DFT results

Y2Fe2CSi2 (C2/m), at 4.5 GPa by PET-OMat-S (machine-learned potential) (remark: without LO-TO splitting) -> highest phonon wavenumber at q = 0 (without LO–TO splitting) 879 cm⁻¹
Cd3Sn2Se2Te3 (C2/m) by DFT-r2SCAN (remark: without LO-TO splitting) -> highest phonon wavenumber at q = 0 (without LO–TO splitting) 162 cm⁻¹
MgCu2In2S5 (Cm), +4.5% biaxial strain in the (010) plane, other dimensions held by DFT-PBEsol (remark: without LO-TO splitting) -> highest phonon wavenumber at q = 0 (without LO–TO splitting) 323 cm⁻¹
SrCo2(PO4)2 (P-1) by r²SCAN+U (remark: without LO-TO splitting) -> highest phonon wavenumber at q = 0 (without LO–TO splitting) 1157 cm⁻¹
cubic HgTe (F-43m), +3% uniaxial strain along [111] by DFT-PBEsol (remark: without LO-TO splitting) -> highest phonon wavenumber at q = 0 (without LO–TO splitting) 107 cm⁻¹; vs experiment: HgTe (zinc blende, F-43m): highest zone-centre phonon 116 cm⁻¹ (film, 1.5 K, resonant Raman scattering)
ordered MoSe0.5Te1.5 (Pm), -3% uniaxial strain along [100] by rVV10 (remark: without LO-TO splitting) -> highest phonon wavenumber at q = 0 (without LO–TO splitting) 293 cm⁻¹
LaRhGa5 (P4/mmm) by DFT-PBEsol (remark: without LO-TO splitting) -> highest phonon wavenumber at q = 0 (without LO–TO splitting) 228 cm⁻¹
Sr3SiO (Pnma) by DFT-r2SCAN (remark: without LO-TO splitting) -> highest phonon wavenumber at q = 0 (without LO–TO splitting) 366 cm⁻¹
Cd4SnTe5 (R-3m), on the lattice of Pb4SnTe5 by MACE-MPA-0 (machine-learned potential) (remark: without LO-TO splitting) -> highest phonon wavenumber at q = 0 (without LO–TO splitting) 81 cm⁻¹
Sr2V3O9 (P21/c) by r²SCAN+U (remark: without LO-TO splitting) -> highest phonon wavenumber at q = 0 (without LO–TO splitting) 977 cm⁻¹
Sr2AgO2Cl (R-3m) by SevenNet-l3i5+D3(BJ) (machine-learned potential) (remark: without LO-TO splitting) -> highest phonon wavenumber at q = 0 (without LO–TO splitting) 515 cm⁻¹
PaOBr3 (C2/m) by r²SCAN+rVV10 (remark: without LO-TO splitting) -> highest phonon wavenumber at q = 0 (without LO–TO splitting) 583 cm⁻¹
ordered Cd0.6Hg0.4S0.4Te0.6 (Imm2) by DFT-PBEsol (remark: without LO-TO splitting) -> highest phonon wavenumber at q = 0 (without LO–TO splitting) 253 cm⁻¹
Ge2GaSbSe5 (R3m) by rVV10 (remark: without LO-TO splitting) -> highest phonon wavenumber at q = 0 (without LO–TO splitting) 216 cm⁻¹
FeCo5Al4 (P4/mmm) by PET-OMat-S (machine-learned potential) (remark: without LO-TO splitting) -> highest phonon wavenumber at q = 0 (without LO–TO splitting) 392 cm⁻¹
Na6ZnS4 (P63mc) by DFT-r2SCAN (remark: without LO-TO splitting) -> highest phonon wavenumber at q = 0 (without LO–TO splitting) 310 cm⁻¹
Pb2SnZnTe4 (Pm) by DFT-r2SCAN (remark: without LO-TO splitting) -> highest phonon wavenumber at q = 0 (without LO–TO splitting) 190 cm⁻¹
ordered Hg0.5Cd0.5Se0.75Te0.25 (Pm) by DFT (LDA) (remark: without LO-TO splitting) -> highest phonon wavenumber at q = 0 (without LO–TO splitting) 197 cm⁻¹
RuPtAl2 (Pmmm) by MACE-MPA-0 (machine-learned potential) (remark: without LO-TO splitting) -> highest phonon wavenumber at q = 0 (without LO–TO splitting) 374 cm⁻¹
Cs2BeF4 (Pnma) by DFT-r2SCAN (remark: without LO-TO splitting) -> highest phonon wavenumber at q = 0 (without LO–TO splitting) 841 cm⁻¹
IrPdZnGa (F-43m) by MACE-MPA-0 (machine-learned potential) (remark: without LO-TO splitting) -> highest phonon wavenumber at q = 0 (without LO–TO splitting) 174 cm⁻¹
NaLi2BiBr6 (R-3), +2.25% biaxial strain in the (0001) plane, other dimensions held by DFT-PBEsol (remark: without LO-TO splitting) -> highest phonon wavenumber at q = 0 (without LO–TO splitting) 246 cm⁻¹
α-CdIn2Se4 by r²SCAN+rVV10 (remark: without LO-TO splitting) -> highest phonon wavenumber at q = 0 (without LO–TO splitting) 215 cm⁻¹
Bi2Se3 (R-3c) by DFT-PBEsol (remark: without LO-TO splitting) -> highest phonon wavenumber at q = 0 (without LO–TO splitting) 171 cm⁻¹; vs experiment: Bi2Se3 (rhombohedral alpha, R-3m): highest zone-centre phonon 172 cm⁻¹ (single crystal, Raman spectroscopy)
BaSrSbBr (R3m) by SevenNet-0 (machine-learned potential) (remark: without LO-TO splitting) -> highest phonon wavenumber at q = 0 (without LO–TO splitting) 123 cm⁻¹
ordered LiTa0.25Nb0.75O3 (R3) by DFT-r2SCAN (remark: without LO-TO splitting) -> highest phonon wavenumber at q = 0 (without LO–TO splitting) 898 cm⁻¹
AgHg5Cu (I4mm) by DFT-PBEsol (remark: without LO-TO splitting) -> highest phonon wavenumber at q = 0 (without LO–TO splitting) 141 cm⁻¹
SrMoSe4 (I41/amd) by PET-OMAD-S (machine-learned potential) (remark: without LO-TO splitting) -> highest phonon wavenumber at q = 0 (without LO–TO splitting) 359 cm⁻¹
SrPd2As2 (I4/mmm), on the lattice of SrCo2As2 by PET-OMat-S (machine-learned potential) (remark: without LO-TO splitting) -> highest phonon wavenumber at q = 0 (without LO–TO splitting) 213 cm⁻¹
Mg3Zr4Al (P4/mmm) by DFT-HSE06 (remark: without LO-TO splitting) -> highest phonon wavenumber at q = 0 (without LO–TO splitting) 275 cm⁻¹